Simulation summary

Al$_2$S$_3$ [Pbcn, #60], on the lattice of Ga2S3 by MACE-MPA-0 (machine-learned potential) (remark: doubtful: it relaxed to a cell whose proportions differ from the given one's by over 8%) -> lowest optical-branch frequency at the BZ center (negative for an imaginary mode) -107.0 1/cm
InGaZnO$_4$, B diffusing interstitially, ordered crystalline, q=+3 by RPA+ on r2SCAN's orbitals (remark: this method missed its lab check) -> migration barrier along [0 1 0] 1.35 eV
F12 K2 Ru1 Zn3 [R-3m] by r2SCAN -> n-type DOS effective mass 19 m_0, conduction-band effective DOS at room temperature 2e+21 per cm³, E(next same-spin CB) − E(lowest CB) 0.00 eV, exchange splitting between the conduction band minima of the two spin channels 1.86 eV, valence-band hole effective mass 47 m_0, valence-band density-of-states effective mass 18 m_0
ZnGa$_3$SnN$_5$ [P2$_1$, #4], temperature: 300 by r2SCAN -> phonon thermal conductivity κ$_{ph}$ in the direction where it is highest, from the Boltzmann equation with r2SCAN at room temperature 69.69 W/mK, κ$_L$ (avg., isotopically pure, 300 K, r2SCAN-BTE) 69.41 W/mK, relative weight of four-phonon processes in the scattering of heat-conducting phonons at room temperature (r2SCAN Boltzmann transport) 3.6 %, thermal-conductivity-weighted median phonon mean free path at room temperature from r2SCAN BTE calculations 491.2 nm, a-axis lattice thermal conductivity at room temperature (r2SCAN, phonon BTE) 66.90 W/mK, phonon thermal conductivity along b at room temperature from r²SCAN Boltzmann transport calculations 69.69 W/mK
double perovskite Ba$_2$ScTaO$_6$ by r2SCAN -> average volume per atom 14.0 A^3/atom
CsTl$_2$IF$_2$ [P2$_1$/m, #11] by r2SCAN+rVV10 -> I 5p orbital occupancy per atom 5.4, centre of gravity of the occupied I 5p states with respect to the top of the valence band -0.87 eV, F 2p orbital occupancy per atom 5.7, centre of gravity of the occupied F 2p states with respect to the top of the valence band -2.87 eV
Ba2SrAu6 [P6/mmm] by r2SCAN -> Sr quadrupolar coupling constant C$_Q$ (absolute value) 5.72 MHz, highest-frequency Sr NQR line 0.954 MHz
CsPb [I4$_1$/acd, #142], at 300 K by r2SCAN -> frequency below which phonons contribute 50% of κ$_L$ 12 1/cm, frequency below which phonons contribute 90% of κ$_L$ 26 1/cm
MgRhAl$_4$ [Pmma, #51] by r2SCAN -> stiffness matrix element C$_{44}$ 49.2 GPa, stiffness matrix element C$_{55}$ 56.2 GPa, stiffness matrix element C$_{66}$ 68.8 GPa
Sr2GdIrO6 [P21/c], 155Gd Mössbauer spectrum by r2SCAN -> Gd isomer shift relative to the SmPd$_3$ source 0.44 mm/s, signed quadrupole coupling constant (QCC) of Gd 0.74 mm/s, V$_{zz}$ at the Gd nucleus 1.68 ×10²¹ V/m², gadolinium electric field gradient (EFG) asymmetry parameter 0.90
CuInV$_4$S$_8$ [I$\bar{4}$m2, #119] by r2SCAN -> shear modulus of elasticity 41.5 GPa, elastic modulus (E) 108 GPa, lateral contraction ratio ν 0.31, ρ$_{calc}$ 4.12 g/cc, inverse volume compressibility 92.4 GPa, Ranganathan–Ostoja-Starzewski anisotropy index 0.33
La3PtTe2 [I4/mmm] by r2SCAN+rVV10 -> Re ε$_r$ at 633 nm wavelength 5.2, ε$_2$ at 633 nm 3.8
Li$_4$Se$_3$S [P3m1, #156], +1.8% shear strain between [0001] and [11-20] by PBEsol -> lowest optical-branch frequency at the BZ center (negative for an imaginary mode) 17.56 1/cm
Au5Sb4 [I4/m] by r2SCAN+rVV10 -> formation energy 0.08 eV per atom
PbTi$_3$O$_7$ [P2$_1$/m, #11] by HSE06 -> calculated bandgap energy 3.32 eV
Pt$_3$Si$_4$ [C2/m, #12] by r2SCAN -> D(E$_F$) 0.30 per eV per atom
ML WS$_2$/As(0001) interface by r2SCAN+rVV10 -> ideal work of separation (unrelaxed) 0.264 J m-2, interface distance d 3.403 Å, contact work function 4.535 eV, VL shift on addition of the two-dimensional layer -0.086 eV
MgPd$_{15}$Bi$_4$ [P4/mmm, #123] by r2SCAN -> first-neighbor distance r(Mg–Pd) 2.78 Å, d$_{NN}$(Pd–Pd) 2.78 Å, first-neighbor distance r(Pd–Bi) 2.81 Å
Li4P3 [Pnma] by r2SCAN -> P 3p partial density of states at the Fermi level per eV per P atom 0.19
Sr6Mg23 [Fm-3m] by r2SCAN (remark: metallic, and in good metals electrons carry most of the heat) -> Pugh's ratio B/G 1.54, longitudinal speed of sound 5.06 km s⁻¹, shear-wave speed c$_s$ 2.98 km s⁻¹, average speed of sound 3.31 km s⁻¹, Debye temperature 322 K, κ$_L$,min 0.66 W/mK
SrCaZnSbAs [Cmc2$_1$, #36] by r2SCAN+rVV10 and r2SCAN (remark: signs depend on the cell's orientation) -> piezoelectric constant d15 4.7 pC/N, piezoelectric constant d24 11.4 pC/N, piezoelectric constant d31 0.6 pC/N, piezoelectric constant d32 6.3 pC/N, piezoelectric constant d33 -7.6 pC/N
PtZnBi [F$\bar{4}$3m, #216] by r2SCAN -> CIELAB lightness L* 77, colour parameter a* 0.00, colour coordinate b* -3, CIELAB chroma 3
K$_3$Au$_7$ [Cmmm, #65] by r2SCAN -> average volume per atom 26.6 A^3/atom
RbKCu2F8 [I-4] by r2SCAN -> first-neighbor distance r(Cu–F) 1.75 Å, first-neighbor distance r(K–F) 2.71 Å, first-neighbor distance r(Rb–F) 2.87 Å
α-Zn$_3$V$_2$O$_8$ by r2SCAN shifted to the HSE06 gap -> energy at which direct absorption first reaches 1 per micrometre 4.47 eV, calculated onset energy in excess of the band gap E$_g$ 0.15 eV, energy at which direct absorption first reaches 10 per micrometre 4.65 eV, coefficient of direct absorption for 589 nm light 0.00 per μm, limiting efficiency of a 0.5-micrometre-thick solar cell based on the direct absorption spectrum 0.0 %
largely disordered Be$_3$Pd/amorphous HfO$_2$ interface, with 7 interfacial O atoms per nm² by r2SCAN (remark: a learned potential made the glass; this method failed its lab check) -> effective work function of the metal on the dielectric 3.519 eV
Ba$_4$RhSn [C2/c, #15] by r2SCAN -> inverse volume compressibility 13.6 GPa
Ge$_3$Si$_3$N$_8$ [Cc, #9], neutral Si monovacancy (site 1 of 3), 28-atom cell by PBE0 -> calculated largest gap near E$_F$ 2.088 eV, calculated E$_{gap}$ (HOMO-LUMO) 0.000 eV, M$_{tot}$ per cell 4 μB, maximum spin magnetic moment on a single atom 0.704 μB
Sr$_2$CuInO$_3$S [P4/nmm, #129], +1.6% biaxial strain in the (001) plane, other dimensions held by HSE06 -> calculated bandgap energy 1.77 eV [experimental value: unstrained Sr2CuInO3S (P4/nmm): band gap = 2.29 eV (powder, diffuse reflectance)]
Tl$_2$ZnGeTe$_4$ [I$\bar{4}$2m, #121] by r2SCAN+rVV10 -> energy above the ground-state hull 0.0 meV atom⁻¹, cohesive energy 2.88 eV per atom, ρ$_{calc}$ 7.21 g/cc, ΔE$_f$ with SOC -0.288 eV per atom
Na$_2$Pd$_3$O$_4$ [Immm, #71], +2% uniaxial strain along [001], other dimensions held by PBEsol -> lowest optical-branch frequency at the BZ center (negative for an imaginary mode) 73.09 1/cm
SrNi$_2$Sn$_2$ [Fddd, #70] by r2SCAN -> intraband plasma frequency 3.36 eV, Fermi velocity v$_F$ (rms) 4.03 ×10⁵ m/s, product of electrical resistivity ρ and carrier mean free path λ 18.4 ×10⁻¹⁶ Ω m², minimum unscreened plasma frequency 3.11 eV, ħω_p (max) 3.63 eV, resistivity × MFP along the best axis 15.5 ×10⁻¹⁶ Ω m²